intermetallic Mo₆Co₇ (R-3m) | PBE | volumetric mass density: 9.93 g/cm³ | energy relative to the most stable decomposition products: 11 meV per atom | atomization energy per atom: 5.65 eV/atom | DOS at E_F: 0.95 per eV per atom
Ca2IrH5 (P4/nmm) | PBE | volumetric mass density: 4.83 g/cm³ | energy relative to the most stable decomposition products: -62 meV per atom | atomization energy per atom: 3.43 eV/atom [experiment: Ca2IrH5 (fluorite-type metal lattice, Fm-3m): density = 4.8 g/cm³]
tin fluoride (Sn₃F₈) (P2₁/c) | an independent-particle absorption spectrum (r2SCAN+rVV10, shifted to HSE06's gap) | birefringence value (Δn) at λ = 589 nm: 0.049 | index of refraction n for 589 nm light: 1.76 | computed optical absorption edge minus bandgap: 0.20 eV
merenskyite (PdTe₂) | r2SCAN | softest optical mode frequency at q = 0 (negative if unstable): 75.27 cm-1 | ab-plane electron-phonon resistivity at 300 K: 22.45 μΩ·cm | phonon-limited resistivity along the c axis at 300 K: 26.82 μΩ·cm | electron-phonon mass enhancement parameter λ: 0.558 | electron mean free path at 300 K: 6.772 nm [experiment: resistivity = 24 μΩ cm (hexagonal layered P-3m1, single crystal, in the basal plane, 300 K, four-probe electrical resistivity), resistivity = 23 μΩ cm (single crystal, 295 K, electrical transport), electron–phonon coupling constant = 0.59 (polycrystal, by McMillan's formula, McMillan formula with mu* = 0.13)]